Measured properties

Li2InIr (Fm-3m, 16 atoms per cell, diffraction) by measurement -> unit-cell volume 272 Å³
CuGeO3 (Pmma, Z = 2, diffraction) by measurement -> unit-cell volume 120 Å³
TmCd3 (Cmcm, Z = 4, diffraction) by measurement -> unit-cell volume 362 Å³
YOF (α, tetragonal, P4/nmm, Z = 2) by measurement -> unit-cell volume 84 Å³
Cd (distorted hcp, P63/mmc, 2 atoms per cell, 299 K) by measurement -> unit-cell volume 43 Å³
FeGa3 (P42/mnm, Z = 4, Guinier X-ray powder diffraction) by measurement -> unit-cell volume 258 Å³
BS2 (P21/c, Z = 16, diffraction) by measurement -> unit-cell volume 1020 Å³
RbNb3CuCl9 (P-1, 28 atoms per cell, diffraction) by measurement -> unit-cell volume 640 Å³